Simulation summary

Sc2CuAl8 (P4/mmm) | r2SCAN meta-GGA | energy above the convex hull: 34 meV per atom | crystal binding energy relative to isolated atoms: 4.07 eV atom⁻¹ | density of states at the Fermi level: 0.36 per eV per atom | Sommerfeld parameter γ from the bare DOS at E_F: 9.5 mJ/(mol K²) | crystal density: 3.33 g/cc
TiN | r2SCAN meta-GGA | superconducting energy gap: 1.8 meV | relative variation of the superconducting energy gap Δ: 36 % | London penetration depth λ_L: 33 nm | ξ: 49 nm | electronic specific heat coefficient γ including electron-phonon enhancement: 3.4 mJ/(K² mol of formula units) | sum of the spin-up and spin-down DOS at the Fermi energy: 0.41 per eV per atom [measured: Sommerfeld coefficient 2.5 mJ/(mol K²) (low-temperature specific heat)]
Sr3AsP (P21/c) | r2SCAN+rVV10 | phonon entropy at 50 K: 27.0 J/(mol K) | phonon entropy at 100 K: 77.5 J/(mol K) | phonon entropy at 200 K: 150.5 J/(mol K) | phonon entropy at 298 K: 197.5 J/(mol K) | phonon entropy at 600 K: 283.0 J/(mol K) | phonon entropy at 1000 K: 346.5 J/(mol K)
TiVGaN (P-3m1) | r2SCAN+DMFT at 600 K with a fixed double counting | DMFT magnetic-ion character of the band-edge states (lesser of the two edge values, 0 if there is no gap or a broad band defines it): 0.00 % | electronic heat capacity coefficient by DMFT: 5.36 mJ/(mol K²)
KAlF4 (P21/m) | r2SCAN meta-GGA | phonon entropy at 50 K: 10.2 J/(mol K) | phonon entropy at 100 K: 35.4 J/(mol K) | phonon entropy at 200 K: 89.4 J/(mol K) | phonon entropy at 298 K: 133.2 J/(mol K) | phonon entropy at 600 K: 225.6 J/(mol K) | phonon entropy at 1000 K: 299.4 J/(mol K)
IrRu8 (I4/mmm) | PBEsol+DMFT | linear specific heat coefficient γ: 24.039 mJ/(mol K²)
NiAlGa (Amm2) | PBEsol+DMFT | linear specific heat coefficient γ: 2.892 mJ/(mol K²)
melt-quenched amorphous SiZrOx (Si:Zr = 92:8) | r2SCAN+rVV10 (remark: a learned potential made the glass) | phonon contribution to the entropy at 300 K: 1.76 k_B per atom | zero-point energy: 102 meV per atom
Zr2RhPd (Amm2) | r2SCAN meta-GGA | energy above the convex hull: 0.0 meV per atom | crystal binding energy relative to isolated atoms: 6.01 eV atom⁻¹ | density of states at the Fermi level: 0.77 per eV per atom | Sommerfeld parameter γ from the bare DOS at E_F: 7.28 mJ/(mol K²) | crystal density: 8.78 g/cc
ZrW2N4 (Cc) | r2SCAN, quasi-harmonic to first order, at constant pressure, with the electrons' part, if any | heat capacity at constant pressure at 300 K (r2SCAN): 121.8 J/(mol K)
melt-quenched amorphous Sn0.45In0.35Zr0.14Ge0.06O1.82 | r2SCAN+rVV10 (remark: a learned potential made the glass) | phonon contribution to the entropy at 300 K: 2.44 k_B per atom | zero-point energy: 66.8 meV per atom
LaFeNi3Cu (P-6m2) | r2SCAN meta-GGA | energy above the convex hull: 53 meV per atom | crystal binding energy relative to isolated atoms: 4.56 eV atom⁻¹ | density of states at the Fermi level: 0.62 per eV per atom | Sommerfeld parameter γ from the bare DOS at E_F: 8.76 mJ/(mol K²) | crystal density: 8.20 g/cc
melt-quenched amorphous Ta-Si (40 at.% Si, balance Ta) | r2SCAN meta-GGA (remark: a learned potential made the glass) | phonon contribution to the entropy at 300 K: 3.74 k_B per atom | zero-point energy: 38.6 meV per atom
Hf4Zr2FeAs2 (Amm2), -1% strain applied along the [010] axis | PBEsol+DMFT | linear specific heat coefficient γ: 23.211 mJ/(mol K²)
TiIrSi (Pnma) | PET-OMAD-S (machine-learned potential) | softest optical mode frequency at q = 0 (negative if unstable): 90.63 cm⁻¹ | average linear thermal expansion coefficient at 300 K: 8.257 10⁻⁶/K | Grüneisen coefficient at a temperature of 300 K: 1.963 | C_p(300 K): 67.17 J/(mol K) | entropy at 298.15 K: 80.94 J/(mol K)
Al4SbAs3 (P-43m) | r2SCAN+rVV10 | phonon entropy at 50 K: 22.4 J/(mol K) | phonon entropy at 100 K: 69.6 J/(mol K) | phonon entropy at 200 K: 158.4 J/(mol K) | phonon entropy at 298 K: 224.8 J/(mol K) | phonon entropy at 600 K: 356.0 J/(mol K) | phonon entropy at 1000 K: 455.2 J/(mol K)
Mg4PdCu (I422) | r2SCAN meta-GGA | energy above the convex hull: 8 meV per atom | crystal binding energy relative to isolated atoms: 2.78 eV atom⁻¹ | density of states at the Fermi level: 0.41 per eV per atom | Sommerfeld parameter γ from the bare DOS at E_F: 5.82 mJ/(mol K²) | crystal density: 4.04 g/cc
CsSbS2 (P21/c) | r2SCAN+rVV10 | phonon entropy at 50 K: 38.4 J/(mol K) | phonon entropy at 100 K: 80.0 J/(mol K) | phonon entropy at 200 K: 136.0 J/(mol K) | phonon entropy at 298 K: 172.8 J/(mol K) | phonon entropy at 600 K: 240.4 J/(mol K) | phonon entropy at 1000 K: 291.2 J/(mol K)
PrAs (P4/mmm) | r2SCAN+rVV10 | energy above the convex hull: 484 meV per atom | density of states at the Fermi level: 0.27 per eV per atom | Sommerfeld parameter γ from the bare DOS at E_F: 1.26 mJ/(mol K²) | crystal density: 7.25 g/cc [measured: PrAs (NaCl type, Fm-3m): density 6.606 g/cm³]
CoMnS4 (P21/c) | r2SCAN meta-GGA | energy above the convex hull: 77 meV per atom | crystal binding energy relative to isolated atoms: 3.84 eV atom⁻¹ | density of states at the Fermi level: 0.24 per eV per atom | Sommerfeld parameter γ from the bare DOS at E_F: 3.42 mJ/(mol K²) | crystal density: 4.01 g/cc
InP (P42/mnm) | PET-OMAD-S (machine-learned potential) | softest optical mode frequency at q = 0 (negative if unstable): 22.22 cm⁻¹ | average linear thermal expansion coefficient at 300 K: 3.653 10⁻⁶/K | Grüneisen coefficient at a temperature of 300 K: 0.459 | C_p(300 K): 45.50 J/(mol K) | entropy at 298.15 K: 66.42 J/(mol K) [measured: InP (F-43m): linear thermal expansion coefficient 4.6 10⁻⁶/K (300 K), Grüneisen parameter 0.6 (high-temperature value, thermal expansion), heat capacity 45.4 J/(mol K) (298 K), standard entropy 14.28 cal/(mol K) (298 K)]
Ag2F5 (C2/m) | r2SCAN meta-GGA | phonon entropy at 50 K: 25.9 J/(mol K) | phonon entropy at 100 K: 70.7 J/(mol K) | phonon entropy at 200 K: 147.7 J/(mol K) | phonon entropy at 298 K: 205.1 J/(mol K) | phonon entropy at 600 K: 317.8 J/(mol K) | phonon entropy at 1000 K: 404.6 J/(mol K)
Rb2MoO3(SeO3) (Pnma) | r2SCAN meta-GGA | phonon entropy at 50 K: 42 J/(mol K) | phonon entropy at 100 K: 106 J/(mol K) | phonon entropy at 200 K: 205 J/(mol K) | phonon entropy at 298 K: 278 J/(mol K) | phonon entropy at 600 K: 429 J/(mol K) | phonon entropy at 1000 K: 550 J/(mol K)
Sc4AlN5 (Immm) | PET-OMAD-S (machine-learned potential) | softest optical mode frequency at q = 0 (negative if unstable): 103.5 cm⁻¹ | average linear thermal expansion coefficient at 300 K: 11.01 10⁻⁶/K | Grüneisen coefficient at a temperature of 300 K: 2.358 | C_p(300 K): 191.0 J/(mol K) | entropy at 298.15 K: 154.8 J/(mol K)